{"compound": "In4Al4SbAs7", "space_group": "R3m", "method": "AM05", "computed band gap [eV]": 0.00}
{"compound": "Al₂GaInN₄", "space_group": "No. 12", "system": "under an applied pressure of 2.5 GPa", "method": "DFT-LDA", "computed band gap [eV]": 1.92}
{"compound": "Ca₄K₄AsP₃", "space_group": "No. 107", "method": "BEEF-vdW", "computed band gap [eV]": 1.67}
{"compound": "YZrRu6B4", "space_group": "Pmmm", "method": "r2SCAN meta-GGA", "computed band gap [eV]": 0.00}
{"compound": "Pd₂SmGe", "space_group": "No. 62", "method": "r2SCAN meta-GGA", "remark": "4f levels left out", "computed band gap [eV]": 0.00}
{"compound": "Cr₂CoAg₂S₆", "space_group": "No. 12", "method": "HSE06 hybrid DFT", "computed band gap [eV]": 0.00}
{"compound": "C₄H₆Se₂", "space_group": "No. 14", "method": "HSE06+D3", "computed band gap [eV]": 2.17}
{"compound": "PtZrGe", "space_group": "No. 62", "system": "(001) face, film thickness 11.5 Å", "method": "DFT-LDA", "computed band gap [eV]": 0.00}
{"compound": "SnCd₄S₅", "space_group": "No. 44", "method": "HSE06 hybrid DFT", "computed band gap [eV]": 1.97}
{"compound": "CuNbTiHf", "space_group": "No. 99", "system": "at the lattice parameters of HfTiNbAu", "method": "HSE06 hybrid DFT", "computed band gap [eV]": 0.00}
{"compound": "SrTe (strontium telluride)", "space_group": "No. 194", "system": "under an applied pressure of 3 GPa", "method": "DD-r2SCANH", "computed band gap [eV]": 3.01, "experiment": "SrTe (Fm-3m) at ambient pressure: smallest direct gap = 3.6 eV (optical spectroscopy)"}
{"compound": "Cu₃V₀.₅P₁.₅O₈", "space_group": "No. 2", "system": "random-alloy phase", "method": "HSE06 hybrid DFT", "computed band gap [eV]": 3.42}
{"compound": "Ru₄AgIr₂", "space_group": "No. 44", "system": "under an applied pressure of 6 GPa", "method": "DFT (PBEsol)", "computed band gap [eV]": 0.00}
{"compound": "C₁₈H₄F₄N₄S₄", "space_group": "No. 2", "system": "under an applied pressure of 3 GPa", "method": "HSE06+D3", "computed band gap [eV]": 1.65}
{"compound": "SnSb (tin antimonide)", "space_group": "No. 51", "system": "3/3 superlattice", "method": "DFT (PBEsol)", "computed band gap [eV]": 0.00, "experiment": "SnSb (alloy, R-3m): band gap = 0 eV (metallic, no gap)"}
{"compound": "NbP₂ (niobium diphosphide)", "space_group": "No. 12", "system": "(001) plane strained biaxially by +0.5%", "method": "SCAN+rVV10", "computed band gap [eV]": 0.00}
{"compound": "CaSrRb₂Br₆", "space_group": "No. 14", "method": "r2SCAN+rVV10", "computed band gap [eV]": 5.31}
{"compound": "NASICON-type Ti₂P₃O₁₂", "method": "HSE06 hybrid DFT", "computed band gap [eV]": 0.00}
{"compound": "Hf3Ir3Co3Al2In", "space_group": "Imm2", "method": "HSE06 hybrid DFT", "computed band gap [eV]": 0.00}
{"compound": "Ce₅NaS₈", "space_group": "No. 82", "method": "HSE06 hybrid DFT", "computed band gap [eV]": 2.82}
{"compound": "InAuPd₃", "space_group": "No. 63", "method": "HSE06 hybrid DFT", "computed band gap [eV]": 0.00}
{"compound": "rock-salt barium telluride", "space_group": "No. 225", "system": "(110) plane strained biaxially by +3%", "method": "rev-vdW-DF2", "computed band gap [eV]": 1.50}
{"compound": "Cu₂K₂Cl₅", "space_group": "No. 46", "method": "r2SCAN+rVV10", "computed band gap [eV]": 0.00}
{"compound": "Sc2Te1.875Se1.125", "space_group": "Fddd", "system": "random alloy", "method": "HSE06 hybrid DFT", "computed band gap [eV]": 0.79}
{"compound": "Am₃ScO₆", "space_group": "No. 148", "method": "HSE06 hybrid DFT", "computed band gap [eV]": 2.60}
{"compound": "Al₂RaSi₂O₈", "space_group": "No. 147", "method": "HSE06 hybrid DFT", "computed band gap [eV]": 6.43}
{"compound": "RbSb", "space_group": "P212121", "system": "on the r2SCAN+rVV10 structure", "method": "G₀W₀@r2SCAN", "computed band gap [eV]": 1.54, "experiment": "band gap = 0.88 eV"}
{"compound": "Cr₃In₂O₈", "space_group": "No. 12", "method": "HSE06 hybrid DFT", "computed band gap [eV]": 0.67}
{"compound": "CsK4I5", "space_group": "Immm", "method": "HSE06 hybrid DFT", "computed band gap [eV]": 4.94}
{"compound": "SnPb5SeTe3S2", "space_group": "Pm", "method": "AM05", "computed band gap [eV]": 0.20}
{"compound": "LaAg2AlPb", "space_group": "I4mm", "system": "I4mm order with 100% unlike pairs", "method": "DFT (PBEsol)", "computed band gap [eV]": 0.00}
{"compound": "RuDyAsO", "space_group": "No. 129", "method": "HSE06 hybrid DFT", "remark": "4f levels left out", "computed band gap [eV]": 0.00}